[r2SCAN] CaGeF₆ (space group R3̄, #148), at T = 300 K: median free path (heat carriers) = 8.9 nm, median speed (heat carriers) = 2.4 km/s, median lifetime (heat carriers) = 3.6 ps
[r²SCAN+U] Fe₂TiO₅ (space group C2/c, #15): shear modulus = 88.8 GPa, Young's modulus = 233 GPa, Poisson ratio = 0.31, density = 4.74 g/cm³, hydrostatic bulk modulus = 203 GPa, universal anisotropy index = 0.25; vs measured: density = 4.81 g/cm³ (monoclinic, V3O5 type, single crystal, directly measured density, not X-ray)
[r²SCAN + spin-orbit coupling] MoSeS (space group P6̄m2, #187) (remark: The undoped crystal's own electrons and holes change the coefficient by 10 μV/K or more up to 10¹⁸ per cm³ at 600 K and up to 10¹⁹ at 900 K, and the second set's often at heavier doping and lower temperature too. Those values hang on the gap, and on giving electrons and holes the same relaxation time. r2SCAN usually makes a gap too narrow. HSE06 gives these bands a gap of 0.97 eV): undoped Seebeck coefficient (600 K) = -99 μV/K, undoped Seebeck coefficient (900 K) = -67 μV/K
[HSEsol] Hf5Pb (space group Cmmm): calculated band gap = 0.0 eV
[HSE06] C₃H₅NO (space group P2₁/c, #14): calculated band gap = 5.2 eV
[SevenNet-l3i5 (machine-learned potential)] FeCoPt (space group P-6m2): bulk modulus = 322 GPa
[r2SCAN] UPu2S6 (space group Immm): resistivity times mean free path along worst axis = 131 ×10⁻¹⁶ Ω m², spin polarisation of current = 100 %
[r2SCAN] PdTiF6 (space group R-3): vibrational free energy (50 K) = 53 meV/atom, vibrational free energy (100 K) = 51 meV/atom, vibrational free energy (200 K) = 38 meV/atom, vibrational free energy (298 K) = 17 meV/atom, vibrational free energy (600 K) = -87 meV/atom, vibrational free energy (1000 K) = -281 meV/atom
[r²SCAN+rVV10] C₄H₁₆Cl₂CuN₄O₈ (space group P1̄, #2): energy of formation = -0.3 eV/atom
[r2SCAN] Y₆Mg₅Au (space group Cmmm, #65): reflectance (450 nm) = 53 %, reflectance (550 nm) = 53 %, reflectance (633 nm) = 56 %, reflectance (650 nm) = 56 %
[r2SCAN] MgGdIn (space group P6̄2m, #189), neutral Arᵢ, 27-site supercell (remark: doubtful: the average over energy may be far from the value at the Fermi level itself, and can even change the other way): density of states within about 0.4 eV of the Fermi level = 0.404 states/eV per atom, spin polarisation near the Fermi level = 22.70 %
[an optimally tuned hybrid (PBE-based)] LiTaO₃ (space group Pnma, #62): tuned share of exact exchange at short range = 25.3 %, spread of the Wannier function that it's tuned on = 1.05 Å²
[r²SCAN and r²SCAN+rVV10] K₂S₃ (space group Cmc2₁, #36) (remark: signs depend on the cell's orientation): electrons' part of the Pockels coefficient (r33) = 12.8 pm/V, electrons' part of the Pockels coefficient (r51) = 8.97 pm/V, electrons' part of the Pockels coefficient (r13) = 7.20 pm/V, electrons' part of the Pockels coefficient (r23) = 1.46 pm/V, electrons' part of the Pockels coefficient (r42) = 1.21 pm/V
[r2SCAN] Sc₄AuC₂Sb (space group P6̄m2, #187): states at Fermi level with spin-orbit coupling = 0.36 per eV per atom
[r2SCAN] Y₂RuZn (space group P4/mmm, #123): volume = 21 Å³/atom
[r2SCAN] CaIrIn₂Al₂ (space group Pmma, #51), 193Ir Mössbauer spectrum: isomer shift against Ir metal (Ir) = 0.26 mm/s
[r²SCAN+rVV10] platinum ditelluride/PtSeS bilayer (remark: unreliable, as it has next to no gap): binding energy = 15.32 meV/Å², spacing = 3.45 Å, interface dipole = -0.319 eV
[r2SCAN] Ta4NbS8 (space group P63/mmc): energy of formation = -1.3 eV/atom
[HSE06+BSE] H3OI (space group R3m): binding energy of the lowest direct exciton = 0.545 eV, energy of the lowest bright exciton = 4.418 eV, refractive index at 589 nm with excitons = 1.881
[r²SCAN+U] NaCrSnF₆ (space group P3̄1c, #163): energy above hull = 40 meV/atom, density = 3.94 g/cm³, formation energy with spin-orbit coupling = -2.811 eV/atom
[r²SCAN+rVV10] K2Li2UTe4 (space group C2/m): band centre from the valence band top (filled shells, Te 5s) = -10.11 eV, electrons per atom (filled shells, Te 5p) = 4.8, band centre from the valence band top (filled shells, Te 5p) = -1.68 eV
[r2SCAN] La₁₂ScAl₃ (space group P4/mmm, #123): interband ε2 (3 eV) = 8.6, interband ε2 (5 eV) = 5.8
[r²SCAN with HSE06 band edges] BaSi4O9 (space group P321), interstitial H: transition level above valence band (+1/-1) = 4.19 eV, transition level below conduction band (+1/-1) = 2.26 eV
[r2SCAN] Ca₂AgGaN (space group P2₁/m, #11): reflectance (450 nm) = 48 %, reflectance (550 nm) = 51 %, reflectance (633 nm) = 52 %, reflectance (650 nm) = 53 %
[r2SCAN] BaMg₂RuGa (space group P4/mmm, #123): field gradient Vzz (Ba) = 0.63 ×10²¹ V/m², field gradient's asymmetry (Ba) = 0.00, quadrupole coupling size (Ba) = 3.58 MHz, highest NQR line (Ba) = 1.79 MHz, field gradient Vzz (Mg) = -3.45 ×10²¹ V/m², field gradient's asymmetry (Mg) = 0.21
[r²SCAN+rVV10] Tl₅BrCl₄ (space group R3̄m, #166): electron density of states mass = 0.70 m_e, effective density of conduction states at 300 K = 1.5e+19 per cm³, distance to the next conduction band = 0.57 eV, hole mass = 0.48 m_e, hole density of states mass = 0.80 m_e, effective density of valence states at 300 K = 1.8e+19 per cm³
[r²SCAN+U] NiV₃O₈ (space group C2, #5) (remark: without LO-TO splitting): top optical phonon = 986 cm-1
[MS2] Ni₂B (space group I4/mcm, #140): volume = 8 Å³/atom; vs measured: volume = 8.82 Å³/atom (diffraction)
[r²SCAN+rVV10 and r²SCAN] CdC₂H₃PO₃·H₂O (space group Pmn2₁, #31): largest longitudinal e = 0.57 C/m², size of hydrostatic d = 13.9 pC/N, largest longitudinal g = 318 mV m/N, largest thickness coupling k2 = 9.0 %, largest shear thickness coupling k2 = 26.8 %, largest clamped film e31f = 0.74 C/m²
[HSE06] wurtzite GaN (space group P63mc), P on N's site next to interstitial H: metastable transition level above valence band (0/-1) = 2.09 eV, metastable transition level below conduction band (0/-1) = 1.11 eV
[r²SCAN+rVV10] C₆H₅Cl₂NO (space group P2₁/c, #14): calculated band gap = 2.2 eV
[r2SCAN] La2Co (space group R-3m): field gradient Vzz (La) = 6.78 ×10²¹ V/m², field gradient's asymmetry (La) = 0.00, quadrupole coupling size (La) = 33.8 MHz, highest NQR line (La) = 7.24 MHz, field gradient Vzz (Co) = -1.13 ×10²¹ V/m², field gradient's asymmetry (Co) = 0.00